According to GGA-PBE, PtCu3 (No. 221) (biaxially strained by +1.5% in the (111) plane) has a lowest optical phonon frequency at Γ (imaginary shown as negative) of 124.8 1/cm. According to r²SCAN, LiRh2Sb (No. 216) has a formation energy from the elements of -0.3 eV/atom. According to GGA-PBEsol, Ba2CdWO6 (No. 87) has a V/N of 14 Å³/atom. According to r²SCAN, RbInMo2O8 (No. 164) has a V/N of 19 Å³/atom. In the lab, it shows a volume of 18.62 Å³/atom (diffraction). At the WC level, 3R-CuGaO2 shows a computed direct gap Eg,dir of 1.666 eV. In the lab, CuGaO2 (Pna21) shows a band gap of 1.47 eV (powder, diffuse reflectance absorption edge). According to HSE, alpha-ThSiO4 has a computed smallest valence-to-conduction band separation at the same k-point of 7.00 eV. According to GGA-PBE, TiSiC2 (No. 186) (remark: doubtful) has a hole effective mass mh* harmonically averaged over directions of 1.586 m₀. According to GGA-PBEsol, alpha-Zr (P63/mmc) (at 2 GPa) has an a-axis length of 3.159 Å, a lattice constant c of 5.094 Å, a ρ of 6.880 g/cc, a mean distance to the closest neighbouring atom of 3.133 Å, a shortest Zr–X distance (X in the first shell) of 3.133 Å and a maximum distance from Zr to its first-shell neighbors of 3.159 Å. As measured, Zr (hcp, P63/mmc) at ambient pressure has a = 3.23, c = 5.14 Å (298 K) and a density of 6.57 g/cm³ (293 K).